Experimental results

Measurements on Ag (fcc, Fm-3m, 4 atoms per cell, in as-prepared multiphase oxide composite powder, XRD Rietveld refinement) yield a unit-cell volume of 68.37 Å³.
Measurements on ZnNi3B2 (C2/m, 24 atoms per cell, 293 K, diffraction) yield a unit-cell volume of 227.7 Å³.
By experiment, one obtains for FeSnF6 (R-3, hexagonal axes, 24 atoms per cell, diffraction) a unit-cell volume of 338.2 Å³.
Measurements on ErSi2 (hexagonal, AlB2 type, P6/mmm, 3 atoms per cell, Si-deficient, also given as ErSi1.7) yield a unit-cell volume of 51.12 Å³.
Measurements on H9WS4N3 (Pnma, Z = 4, 298 K, diffraction) yield a unit-cell volume of 876.6 Å³.
Measurements on GeV4S8 (F-43m, 52 atoms per cell, 300 K, x-ray powder diffraction) yield a unit-cell volume of 903.4 Å³.
Measurements on C7H8N4 (P21212, Z = 2, 293 K, diffraction) yield a unit-cell volume of 369.6 Å³.
By experiment, one obtains for YbPO4 (zircon, I41/amd, 24 atoms per cell) a unit-cell volume of 278.5 Å³.
By experiment, one obtains for FeH2Pb3OF9 (P-1, 32 atoms per cell, 293 K, diffraction) a unit-cell volume of 431.2 Å³.
By experiment, one obtains for Gd3CCl3 (I4132, 56 atoms per cell, diffraction) a unit-cell volume of 1237 Å³.
Measurements on PdPb2 (I4/mcm, 12 atoms per cell, diffraction) yield a unit-cell volume of 273.6 Å³.
By experiment, one obtains for ZnH10C4N6Cl2O4 (P21/c, Z = 2, diffraction) a unit-cell volume of 552.4 Å³.
By experiment, one obtains for HoSi2Pd2 (I4/mmm, Z = 2, diffraction) a unit-cell volume of 173.4 Å³.
Measurements on BaTe (NaCl type, Fm-3m, Z = 4, 298 K) yield a unit-cell volume of 343.2 Å³.
Measurements on TlC2Br2O (Cmcm, 48 atoms per cell, diffraction) yield a unit-cell volume of 1372 Å³.
By experiment, one obtains for CaPd3O4 (NaxPt3O4 type, Pm-3n, Z = 2, X-ray powder diffraction) a unit-cell volume of 189.8 Å³.